First-principles data

formula, space group, lab value, theory, result
SrSc(PO4)2, #12, -, DFT-r2SCAN, shear modulus of elasticity 26.4 GPa; elastic modulus (E) 69.3 GPa; Poisson's ratio 0.31; D_calc 3.22 g/cm3; bulk modulus under hydrostatic loading 52.1 GPa; universal anisotropic index 2.6
SrLaTe2, R-3m, -, r2SCAN+rVV10, imaginary part of the interband dielectric function at 3 eV 2.9; imaginary part of the interband dielectric function at 5 eV 7.5
NiAuBi4, #15, -, r2SCAN+rVV10, Ni–Bi nearest-neighbor distance 2.70 Å; Au–Bi nearest-neighbor distance 2.98 Å
C5H6AgN3O2, #43, -, r2SCAN+rVV10, distance to the convex hull 398 meV per atom; cohesive energy 4.54 eV per atom; D_calc 2.22 g/cm3
RbSbS3, #4, -, DFT-HSE06, calculated smallest valence-to-conduction band separation at the same k-point 2.54 eV; bandgap calculated with spin–orbit coupling (SOC) 2.44 eV; calculated SOC-corrected minimum direct gap 2.51 eV
Tl3FeCl5, I4/mcm, volume = 28.89 Å³/atom (diffraction), DFT-r2SCAN, average volume per atom 28.5 Å³/atom
Ac2CuUS6, #12, -, DFT-r2SCAN, size of the spin moment per uranium atom with spin-orbit interaction included 1.17 Bohr magnetons
Zr5Ir2Bi2, #64, -, DFT-r2SCAN, electronic density of states at the Fermi level N(E_F) 0.78 per eV per atom